r²SCAN gives BaPt (P63/mmc) a volumetric mass density of 7.20 g/cm³, a cohesive energy per atom of 4.62 eV atom⁻¹ and a total DOS at the Fermi energy of 0.732 per eV per atom.
HSE06 gives Na2PtTe2 (Immm) a computed min. direct gap of 1.54 eV.
PBE predicts that Nb$_2$TaHfN$_4$ (P$\bar{6}$m2) has a D(E) averaged from about 0.2 eV below to about 0.2 eV above E$_F$ of 0.194 states/eV per atom.
GW (G₀W₀@PBEsol) gives antifluorite Rb2S (Fm-3m) (at 2 GPa) a computed direct gap E$_g$,dir of 4.365 eV.
derived from G0W0 with the Bethe-Salpeter equation (from r2SCAN) predicts that NaCsH$_2$Se$_2$ (I4/m) has a computed absolute deviation of the optical gap from 3.1 eV of 1.37 eV.
r²SCAN gives Cu$_2$LiP$_2$ (I4/mmm) an electrical resistivity at 300 K of 10.1 μΩ·cm.
MACE-MPA-0 (machine-learned potential) predicts that Mg$_2$LiP$_2$ (I4/mmm) (remark: doubtful: the cell is unstable against strain in DFT) has a C11 of 98.11 GPa, a C12 of 33.94 GPa, a C13 of 45.90 GPa, a C33 of 116.7 GPa and a C44 of -13.00 GPa.
r2SCAN+U predicts that WOsLiO$_6$ (P$\bar{4}$2$_1$m) has a volumetric mass density of 8.08 g/cm³ and a decomposition energy ΔE$_d$ (compound minus competing phases) of 14 meV atom⁻¹.
r²SCAN predicts that W$_2$Pa$_2$O$_{11}$ (Cmm2) has a volumetric mass density of 4.77 g/cm³ and a cohesive energy per atom of 6.89 eV atom⁻¹.
Experiment gives KI (Fm-3m) a band gap of 6.2 eV (rocksalt). GW (G₀W₀@PBE) predicts that KI (Fm-3m) has a computed direct gap E$_g$,dir of 6.222 eV.
r2SCAN+U predicts that Rb2CuMoCl6 (P-3m1) has a formation energy of -1.56 eV atom⁻¹.
In experiments on BP (F-43m), the smallest direct gap is 4.25 eV (film, photo- and electroreflectance). GW (G₀W₀@PBE) gives zinc-blende BP (F-43m) (-1.5% uniaxial strain along [110], other dimensions held) a computed direct gap E$_g$,dir of 4.104 eV.
PBEsol+DMFT at 600 K with a fixed double counting predicts that FeZn3 (Pm-3m) (double counting: fixed, kelvin: 600) has a magnetic-ion contribution to the states at the poorer edge of the DMFT gap (0 if there is no gap or a wide band sets it) of 0.0 %.
r2SCAN+rVV10 predicts that SnInCsTe$_4$ (I$\bar{4}$) has a total magnetic moment per atom of 0.00 Bohr magnetons per atom.
HSE06 gives LiSr2Bi (Fm-3m) a formation energy of -0.54 eV atom⁻¹.
r²SCAN gives GaTh$_2$As (P4/mmm) a formation energy of -1.04 eV atom⁻¹.
PBE gives Be$_3$Cr (Pm$\bar{3}$m) a volumetric mass density of 3.74 g/cm³, a decomposition energy ΔE$_d$ (compound minus competing phases) of 50 meV atom⁻¹, a cohesive energy per atom of 3.95 eV atom⁻¹ and a total DOS at the Fermi energy of 0.25 per eV per atom.
PBE+D3(BJ) predicts that ordered Ga$_{0.5}$Al$_{0.5}$N (R3m) has a hole effective mass m$_h$* harmonically averaged over directions of 0.512 m_e.
r²SCAN gives Cu$_4$Pt$_5$Sb (C2/m) a volumetric mass density of 15.63 g/cm³, a decomposition energy ΔE$_d$ (compound minus competing phases) of 9 meV atom⁻¹, a cohesive energy per atom of 4.87 eV atom⁻¹ and a total DOS at the Fermi energy of 0.33 per eV per atom.
Experiment gives AgMg (Pm-3m) a resistivity of 4.873 μΩ cm. r²SCAN gives B2 AgMg an electrical resistivity at 300 K of 3.8 μΩ·cm.
G₀W₀@r2SCAN gives Li$_3$PS$_4$ (P$\bar{4}$3m) (start: r²SCAN) a lowest direct r2SCAN+G0W0 bandgap of 5.86 eV and an E$_g$,dir − E$_g$ (G0W0 on r2SCAN) of 0.10 eV.
r2SCAN+rVV10 predicts that Bi$_4$RuBr$_2$ (C2/m) has a total magnetic moment per atom of 0.00 Bohr magnetons per atom.
r²SCAN predicts that Ir$_4$NiY (P$\bar{6}$m2) has a volumetric mass density of 15.42 g/cm³, a cohesive energy per atom of 6.61 eV atom⁻¹ and a total DOS at the Fermi energy of 0.75 per eV per atom.
r²SCAN predicts that a He interstitial defect in Mo$_2$Zr$_3$Si$_3$ (P6$_3$/mcm) has a binding energy of a single interstitial He atom of -2.41 eV, a V(host + one He atom) − V(host) of 4.8 Å3 and a change in the cell's net magnetic moment due to a single helium interstitial of 0.00 Bohr magnetons.
r²SCAN gives LiCN$_2$H (R3) a static dielectric constant ε$_0$ of 5.4.
r2SCAN+rVV10 with independent particles and HSE06's gap gives CdCuAsSe$_4$ (I$\bar{4}$) an ion-clamped dielectric constant within the independent-particle approximation (IPA) of 10.41, a spread in the absorption edge across light polarizations of 0.02 eV and an optical absorption coefficient α at 589 nm of 37.04 per μm.
PBE linear response predicts that Ni$_9$H (I4/mmm) (transition: Curie) has a θ$_{CW}$ (linear response) of 524 K and an energy width of the spin-wave dispersion from a linear-response (LR) calculation of 702 meV.
r2SCAN, of the electrons alone, at long wavelengths predicts that orthorhombic Sr$_2$Si has a refraction index of 3.530 and a birefringence Δn of 0.104.
In experiments on Pd (Fm-3m), the longitudinal speed of sound is 4.54 km/s (fcc, 293 K), the transverse speed of sound is 1900 m/s (fcc) and the Debye temperature is 275 K (from elastic constants, elastic constants extrapolated to 0 K). MACE-MPA-0 (machine-learned potential) gives Pd (Fm-3m) a v$_L$ (polycrystal) of 4.214 km/s, a v$_t$ (polycrystal) of 2.016 km/s and a Debye temperature from elastic constants of 270.6 K.
VASP (PBE, initial state) gives the F–Si–O–Si–OCH$_3$ dimer configuration under +2% strain a core-level shift (CLS) of O 1s of -0.44 eV, a Si 2p XPS shift of the left-hand atom of 1.10 eV and a 2p core-level shift (CLS) of the right-hand silicon atom of 0.71 eV.
Experiment gives Bi2U (P4/nmm) a volume of 29.33 Å³/atom (diffraction). r²SCAN gives Bi$_2$U (P4/nmm) an atomic volume of 31.0 Å³/atom.
r²SCAN gives Li$_2$NaAs (P6$_3$/mmc) an atomic volume of 19.4 Å³/atom.